First-principles data

We ran HSE06 on NaLaTe₂ [R3̄m, no. 166] and found that its calculated band gap E_g is 2.08 eV. We ran HSE06 on PbGeSi₈ [R3m, no. 160] and found that its calculated band gap E_g is 0.00 eV. When LaRhGa₄ [Pmma, no. 51] is calculated with r²SCAN, the calculated band gap E_g is 0.00 eV. When spinel Lu₂CdS₄ is calculated with HSE06, the calculated band gap E_g is 2.14 eV. As measured, it has a band gap of 2.5 eV (powder, 300 K, optical). When Na₄GaCr₃O₈ [R3̄m, no. 166] is calculated with HSE06, the calculated band gap E_g is 4.94 eV. We ran HSE06 on Nb₂Mo₅W₅ [P2/c, no. 13] (-0.5% equibiaxial strain in (001)) and found that its calculated band gap E_g is 0.00 eV. We ran HSE06 on SrCaZn₂Cl₈ [I4̄, no. 82] and found that its calculated band gap E_g is 5.89 eV. When CsLiCl₂ [C2/c, no. 15] is calculated with HSE06, the calculated band gap E_g is 6.53 eV. When HfTi₂Fe₃Ir₂RhGa₃ [Cm, no. 8] is calculated with HSE06, the calculated band gap E_g is 1.02 eV. We ran HSE06 on Cs4Mg2Cd2BiSb3 [Fmm2] (at 1.5 GPa) and found that its calculated band gap E_g is 0.64 eV. We ran HSE06 on BaLaPuO₆ [P3̄1c, no. 163] and found that its calculated band gap E_g is 3.26 eV. We ran HSE06 on PtSbSe [Pmn21] and found that its calculated band gap E_g is 0.00 eV. We ran mBEEF on NaScSe₂ [R3̄m, no. 166] and found that its calculated band gap E_g is 1.88 eV. We ran r²SCAN on NbS₂F₂ [P1̄, no. 2] (pressurized to 1 GPa) and found that its calculated band gap E_g is 1.76 eV. When CsTlO₂ [R3̄m, no. 166] is calculated with M05, the calculated band gap E_g is 3.31 eV. When RaZnAsF [P4/nmm] is calculated with r²SCAN, the calculated band gap E_g is 0.45 eV.